Calculated properties

[DFT (r2SCAN)] LiFe4N4 (lithium iron nitride) (I4/m, #87): bulk modulus = 114 GPa
[PET-MAD-S 1.6 (machine-learned potential)] intermetallic MgTi2Ta (Cmmm, #65) (remark: doubtful: it relaxed to a cell whose proportions differ from the given one's by over 8%): bulk modulus = 90 GPa
[DFT (PBEsol)] Pt: bulk modulus = 290 GPa; vs measured: bulk modulus 278 GPa
[DFT (r2SCAN)] Cs3PuO4(OH)2·3H2O (C2/c, #15): bulk modulus = 26 GPa
[DFT (r2SCAN)] intermetallic Co7Ni2 (P-31m, #162): bulk modulus = 217 GPa
[DFT (PBEsol)] WV3N4 (tungsten vanadium nitride) (Pmm2, #25): bulk modulus = 371 GPa
[DFT (LDA)] SnPb3S3Se (R3m): bulk modulus = 63 GPa
[DFT (r2SCAN)] Mg3Pd2Te (magnesium palladium telluride) (I4/mmm, #139): bulk modulus = 26 GPa
[DFT (r2SCAN)] La7PN5 (Cmcm, #63): bulk modulus = 98 GPa
[MACE-MPA-0 (machine-learned potential)] Cd2Zn2SSe3 (P3m1): bulk modulus = 49 GPa
[DFT (r2SCAN)] intermetallic MnPd6Bi (P4/mmm, #123): bulk modulus = 152 GPa
[DFT (PBEsol)] Li2LaInTe4 (lithium lanthanum indium telluride) (P2/m, #10): bulk modulus = 33 GPa